First-principles data

compound; space group; case; experiment; functional; shear modulus (Hill average) [GPa]; Young's modulus (Hill average) [GPa]; elastic constant C11 [GPa]; elastic constant C12 [GPa]; elastic constant C44 [GPa]; Poisson's ratio (Hill average)
NaI; Fm-3m; at 1.5 GPa; "NaI (Fm-3m) at ambient pressure: shear modulus = 8.59 GPa, Young's modulus = 22 GPa, C12 = 9 GPa (single crystal), C44 = 7.37 GPa (single crystal, 293 K, ultrasonic), Poisson's ratio = 0.28 (single crystal, 300 K, isotropic average of handbook single-crystal elastic constants); NaI (NaCl structure, Fm-3m) at ambient pressure: C11 = 30.25 GPa (single crystal, 298 K, adiabatic, ultrasonic)"; PET-OMAD-S (machine-learned potential); 10.99; 28.48; 51.04; 9.31; 6.94; 0.296